Simulation summary

Al<sub>2</sub>Cu (space group C2/c); PBEsol; ρ(300 K): 5.7 micro-ohm cm; vs experimental value: Al2Cu (I4/mcm): resistivity = 6.5 μΩ cm (295 K)
Ba<sub>2</sub>PtAgZn (space group P2<sub>1</sub>/m); r2SCAN; volume-specific absorption cross-section σ<sub>abs</sub>/V of a small sphere in H₂O (400–700 nm): 25 μm²/μm³; volume-specific absorption cross-section σ<sub>abs</sub>/V of a small sphere in H₂O (700–1350 nm): 7.5 μm²/μm³
Ba<sub>8</sub>AuIn<sub>2</sub> (space group C2/m); r2SCAN; indium 5p occupation number per atom: 3.6; normalized first moment of the occupied In 5p projected density of states about E<sub>F</sub>: -0.80 eV
Ti<sub>2</sub>GeSi<sub>3</sub> (space group Pmmn); r2SCAN; elastic shear modulus: 105 GPa; E: 247 GPa